Computed values

Crystal  Space group  Case  lab value  Theory  Remark  Result
Sn2P2O7  P-1  -  -  r²SCAN+rVV10 shifted to the HSE06 gap  -  direct absorption onset at α = 1 μm⁻¹ 4.30 eV; computed offset of the absorption onset above the band gap 0.56 eV; direct absorption onset at α = 10 μm⁻¹ 4.82 eV; linear absorption coefficient (direct transitions, 589 nm) 0.00 per μm; ideal solar conversion efficiency of a 0.5 micron thick PV cell without phonon-assisted absorption 0.0 %
Ti2Ca3O7  Cmc2_1  -  -  DFT-r2SCAN  signs depend on the cell's orientation  r33 (electronic contribution) 0.79 pm/V; r23 (electronic contribution) 0.39 pm/V; r42 (electronic contribution) 0.39 pm/V; r13 (electronic contribution) 0.31 pm/V; r51 (electronic contribution) 0.30 pm/V
Mn7GaN2  P4/mmm  -  -  PBEsol+DMFT at 600 K with a fixed double counting, paramagnetic  -  DMFT gap in the paramagnetic phase 0.0 eV; largest DMFT instantaneous on-site magnetic moment (z component) 4.01 μ_B; largest dynamically screened local magnetic moment along a single axis in the paramagnetic phase (DMFT) 3.91 μ_B
Rh2Y2Si  C2/c  -  -  DFT-r2SCAN  -  V/N 19.5 A^3/atom
Zn6Se5Te  P31m  (10-10) surface, 6.0 Å film  -  DFT (LDA)  doubtful: it includes the strain energy of another functional's geometry  surface energy per unit area 0.46 J m-2
PdMg2O4  Imma  temperature: 600 K  -  DFT-r2SCAN  -  50% thermal conductivity accumulation frequency at 100 nm grain size 120 cm⁻¹; 90% thermal conductivity accumulation frequency at 100 nm grain size 290 cm⁻¹
Al2GaSb3  R3  -  -  DFT-r2SCAN  -  mass density 4.624 g/cc; average nearest-neighbor distance ⟨dNN⟩ 2.664 Å; unit-cell parameter a 7.523 Å; unit cell dimension c 21.49 Å; mean bond length between the Sb site and its 4 nearest neighbours 2.669 Å
K3NpTi2Se6  C2/m  -  -  DFT-HSE06  -  computed smallest direct band-gap energy Eg,dir 1.38 eV
PdZrTe3  P21/m  -  -  r²SCAN+rVV10  -  imaginary part of the dielectric constant due to interband transitions at 0.5 eV 41; imaginary part of the dielectric constant due to interband transitions at 0.75 eV 26; imaginary part of the dielectric constant due to interband transitions at 1 eV 24; imaginary part of the dielectric constant due to interband transitions at 1.25 eV 14; imaginary part of the dielectric constant due to interband transitions at 1.5 eV 9.8; imaginary part of the dielectric constant due to interband transitions at 2 eV 12
BaCrSe2F  P21/m  at 300 K  -  DFT-r2SCAN  -  κph ∥ a 2.1 W/m-K; κL along b 4.0 W/m-K; lattice part of the thermal conductivity along c 1.5 W/m-K
Cr3Mg2YS8  R-3m  -  -  DFT-r2SCAN  -  modulus of rigidity (G) 31.2 GPa; Young's modulus 82.6 GPa; Poisson's ratio 0.32; mass density 3.23 g/cc; bulk modulus −V(∂P/∂V) 77.7 GPa; universal anisotropy factor AU 0.72
hexagonal gallium(III) sulfide  -  -  Ga2S3 (Cc): bulk modulus 47 GPa (powder, high-pressure X-ray diffraction)  DFT-r2SCAN  -  band gap pressure coefficient 61.3 meV/GPa; computed band-gap deformation potential dE_g/d ln V -2.23 eV; computed direct band gap deformation potential ∂Eg,dir/∂ln V -2.23 eV; bulk modulus −V(∂P/∂V) 36.5 GPa
ZnO(10-10)/BeO(0001)A interface  -  -  -  r²SCAN+rVV10 with HSE06 band edges  -  valence band step from BeO to ZnO 0.932 eV; conduction band step from BeO to ZnO -6.14 eV
(100)-oriented B2 MgSc surface  Pm-3m  Mg termination above Sc  -  DFT-r2SCAN  -  electron work function 3.48 eV
Ba3Au4Bi4  Immm  -  -  r²SCAN+rVV10  -  Drude plasma energy ħΩ_p 2.07 eV; root-mean-square Fermi velocity 4.92 ×10⁵ m/s; ρ0 × λ 60.1 ×10⁻¹⁶ Ω m²; minimum unscreened plasma frequency 1.26 eV; ħω_p (max) 2.49 eV; ρλ along the most favorable axis 42.3 ×10⁻¹⁶ Ω m²
In2LiAsSe2  I-4m2  -  -  r²SCAN+rVV10  -  Se-site Vzz -24.6 ×10²¹ V/m²; Se-site field-gradient asymmetry parameter 0.72